First-principles data

triclinic Zr7N8 in P-1, No. 2 by r2SCAN+rVV10 -> density 6.61 g cm⁻³, E_hull (compound itself excluded from the hull) 6 meV/atom, atomisation energy per atom 7.30 eV atom⁻¹, D(EF) 0.23 per eV per atom
tetragonal LaPd2P2 in I4/mmm, No. 139 by r2SCAN -> bare plasma frequency ωpl 4.29 eV, root-mean-square Fermi velocity 6.57 ×10⁵ m/s, figure of merit ρ0λ 18.0 ×10⁻¹⁶ Ω m², min. plasma freq. 4.07 eV, highest plasma frequency ωp in any direction 4.68 eV, ρ × λ (best axis) 15.8 ×10⁻¹⁶ Ω m²
rhombohedral C4Cl3CoO4Si in R3, No. 146, -1.5% uniaxial strain parallel to [11-20] by rVV10 -> elastic strain energy 0.070 meV/atom, uniaxial stress (+ tensile, − compressive) -0.078 GPa
Y1.5In4.5WO12 in R-3, No. 148, random mixed crystal by r2SCAN -> average Y–O nearest-neighbor distance 2.28 Å, average In–O nearest-neighbor distance 2.21 Å
rock salt titanium(IV) carbide, +1% uniaxial strain parallel to [110] by r2SCAN -> volume per atom 10.2 A^3/atom [observed: unstrained TiC (Fm-3m): volume 10.13 Å³/atom (diffraction)]
orthorhombic CeGa in Cmcm, No. 63, ε_biax = -2% in the (001) plane by rMS-RPBEl -> density of electronic states g(E) within roughly 0.2 eV on either side of the Fermi level 1.967 states/eV per atom, average vF 1.002 10⁵ m/s, spin polarisation near the Fermi level 76.10 %, largest local spin magnetic moment μ_spin 0.785 μB
tetragonal TiCu2Al in P4/mmm, No. 123 by rMS-RPBEl -> magnetic moment 0.24 μB/atom
X2-Y2SiO5 in C2/c, interstitial Y by r2SCAN with HSE06 band edges (remark: further charges may be stable) -> ZPL (h⁺ capture at q = +2) 4.83 eV, reorganisation energy λ for hole capture by a centre of charge +2 1.53 eV, peak emission energy Eem for hole capture at charge +2 (if radiative) 3.30 eV, spectral width of the emission at T = 300 K (h⁺ capture, initial q = +2) 0.75 eV
Ca2WO5 in C2, (001) surface, 16.1 Å film by BEEF-vdW -> surface electron affinity χ 2.06 eV
tetragonal TiPt12In3 in P4/mmm, No. 123 by r2SCAN -> 3d-projected electron count per Ti site in the occupied bands 2.7, Ti 3d-band center vs. EF (occupied states) -2.99 eV, 5d-projected electron count per Pt site in the occupied bands 9.0, Pt 5d-band center vs. EF (occupied states) -3.30 eV, 5s-projected electron count per In site in the occupied bands 1.2, In 5s-band center vs. EF (occupied states) -6.33 eV
CdHg3ZnSe5 in Imm2 by PBEsol -> lowest Γ-point phonon frequency excluding acoustic modes (imaginary reported as negative) 19.56 cm⁻¹
tetragonal Ta2RuAu in I4/mmm, No. 139 by r2SCAN -> bare intraband plasma frequency ħω_p 6.12 eV, lowest principal unscreened plasma frequency 5.81 eV, lowest plasmon frequency 14.49 eV, solar energy absorption of an opaque layer 38 %, visible light transmission (VLT) through a 10 nm film 14 %, hyperbolic bandwidth 0.00 eV